First-principles data

With DFT-r2SCAN, we obtain for Cu2PtRuO5 (Pm) a largest atomic magnetic moment of 0.82 Bohr magnetons, a magnetisation μ0M of 0.02 T and a Fermi-level spin polarization magnitude of 35 %.

With r²SCAN+U, we obtain for FeB2O4 (P-1) a largest atomic magnetic moment of 3.48 Bohr magnetons, a magnetisation μ0M of 0.00 T and a FM stabilisation energy against the most favourable competing order of -14 meV per magnetic atom.

With DFT-r2SCAN, we obtain for Mn3Al2Si4 (C2) (remark: the magnetic order is undecided) a largest atomic magnetic moment of 1.23 Bohr magnetons, a magnetisation μ0M of 0.10 T and a Fermi-level spin polarization magnitude of 63 %.

Calculations on Nb2MoO6 (P2/c) with r²SCAN+U (remark: the magnetic order is undecided) yield a largest atomic magnetic moment of 1.80 Bohr magnetons, a magnetisation μ0M of 0.00 T and a FM stabilisation energy against the most favourable competing order of -1 meV per magnetic atom.

Calculations on LiMnO2 (Pmmn) with r²SCAN+U yield a largest atomic magnetic moment of 3.27 Bohr magnetons, a magnetisation μ0M of 0.00 T and a FM stabilisation energy against the most favourable competing order of -93 meV per magnetic atom. Experiment gives it an ordered moment of 3.69 μB (for Mn, at 11 K, by neutron diffraction, on a powder).

Calculations on LiPt14TcO16 (P-1) with DFT-r2SCAN (remark: the magnetic order is undecided) yield a largest atomic magnetic moment of 2.09 Bohr magnetons, a magnetisation μ0M of 0.11 T and a FM stabilisation energy against the most favourable competing order of -7 meV per magnetic atom.

Calculations on CoRu3 (P-6m2) with DFT-r2SCAN yield a largest atomic magnetic moment of 1.82 Bohr magnetons, a magnetisation μ0M of 0.37 T, a Fermi-level spin polarization magnitude of 15 % and a FM stabilisation energy against the most favourable competing order of 22 meV per magnetic atom.

Calculations on Fe3Ni2 (P4/mmm) with r²SCAN+rVV10 yield a largest atomic magnetic moment of 2.92 Bohr magnetons, a magnetisation μ0M of 2.02 T, a Fermi-level spin polarization magnitude of 58 % and a FM stabilisation energy against the most favourable competing order of 23 meV per magnetic atom. When Fe0.6Ni0.4 (alloy, Fm-3m) is measured, the ordered moment is 2.44 μB (polycrystal, for Fe, 298 K, disordered, neutron scattering). When Fe0.6Ni0.4 (alloy, L1_0, P4/mmm) is measured, the saturation magnetisation is 1.847 T (film).

With r²SCAN+U, we obtain for Ti11IrO24 (Pmmm) a largest atomic magnetic moment of 0.44 Bohr magnetons, a magnetisation μ0M of 0.00 T and a FM stabilisation energy against the most favourable competing order of -1 meV per magnetic atom.

Calculations on Ti2V2SiC3 (P6_3/mmc) with DFT-r2SCAN yield a largest atomic magnetic moment of 0.24 Bohr magnetons, a magnetisation μ0M of 0.00 T, a Fermi-level spin polarization magnitude of 0.00 % and a FM stabilisation energy against the most favourable competing order of -4 meV per magnetic atom.

With r²SCAN+U, we obtain for V(PO4)F (C2/c) (remark: the magnetic order is undecided) a largest atomic magnetic moment of 0.82 Bohr magnetons, a magnetisation μ0M of 0.14 T and a FM stabilisation energy against the most favourable competing order of 0.0 meV per magnetic atom.

With r²SCAN+U+rVV10, we obtain for CuNi3O4 (Cmmm) (remark: the magnetic order is undecided) a largest atomic magnetic moment of 1.66 Bohr magnetons and a magnetisation μ0M of 0.00 T.

With DFT-r2SCAN, we obtain for GdHf16Ta(CN2)9N18 (P3m1) (remark: the magnetic order is undecided) a largest atomic magnetic moment of 6.83 Bohr magnetons, a magnetisation μ0M of 0.10 T and a FM stabilisation energy against the most favourable competing order of 0.0 meV per magnetic atom.

With DFT-r2SCAN, we obtain for KMn3CuAs3 (P4mm) a largest atomic magnetic moment of 3.93 Bohr magnetons, a magnetisation μ0M of 0.00 T, a Fermi-level spin polarization magnitude of 0.00 % and a FM stabilisation energy against the most favourable competing order of -343 meV per magnetic atom.

Calculations on CuIn2GeO6 (Pnma) with DFT-r2SCAN yield a largest atomic magnetic moment of 0.65 Bohr magnetons, a magnetisation μ0M of 0.00 T and a FM stabilisation energy against the most favourable competing order of -4 meV per magnetic atom.

With DFT-r2SCAN, we obtain for Ni3Pd13 (Amm2) a largest atomic magnetic moment of 1.24 Bohr magnetons, a magnetisation μ0M of 0.38 T and a Fermi-level spin polarization magnitude of 57 %.

With r²SCANh, we obtain for Li2Cr2B4O9(OH)3 (P1) a largest atomic magnetic moment of 2.36 Bohr magnetons, a magnetisation μ0M of 0.00 T and a FM stabilisation energy against the most favourable competing order of -3 meV per magnetic atom.

With DFT-r2SCAN, we obtain for BaCo2AsP (I4mm) (remark: the magnetic order is undecided) a largest atomic magnetic moment of 0.59 Bohr magnetons, a magnetisation μ0M of 0.14 T, a Fermi-level spin polarization magnitude of 42 % and a FM stabilisation energy against the most favourable competing order of 2 meV per magnetic atom.

Calculations on BiGeRuO7 (P1) with r²SCAN+rVV10 (remark: the magnetic order is undecided) yield a largest atomic magnetic moment of 1.51 Bohr magnetons, a magnetisation μ0M of 0.04 T, a Fermi-level spin polarization magnitude of 90 % and a FM stabilisation energy against the most favourable competing order of -46 meV per magnetic atom.

With DFT-r2SCAN, we obtain for BaLaO2 (P2/m) a largest atomic magnetic moment of 0.15 Bohr magnetons, a magnetisation μ0M of 0.00 T and a Fermi-level spin polarization magnitude of 0.00 %.

With DFT-r2SCAN, we obtain for Fe2PdAl2B2 (Cmmm) a largest atomic magnetic moment of 1.65 Bohr magnetons, a magnetisation μ0M of 0.00 T, a Fermi-level spin polarization magnitude of 0.00 % and a FM stabilisation energy against the most favourable competing order of -21 meV per magnetic atom.

Calculations on LiMn2RhPt2 (P4/mmm) with DFT-r2SCAN yield a largest atomic magnetic moment of 3.89 Bohr magnetons, a magnetisation μ0M of 0.00 T, a Fermi-level spin polarization magnitude of 0.00 % and a FM stabilisation energy against the most favourable competing order of -197 meV per magnetic atom.

With DFT-r2SCAN, we obtain for Fe6TeO12 (R-3) a largest atomic magnetic moment of 3.81 Bohr magnetons, a magnetisation μ0M of 0.00 T and a FM stabilisation energy against the most favourable competing order of -181 meV per magnetic atom.

Calculations on rutile MoO2 (P42/mnm) with r²SCAN+U yield a largest atomic magnetic moment of 1.24 Bohr magnetons, a magnetisation μ0M of 0.67 T, a Fermi-level spin polarization magnitude of 100 % and a FM stabilisation energy against the most favourable competing order of 95 meV per magnetic atom.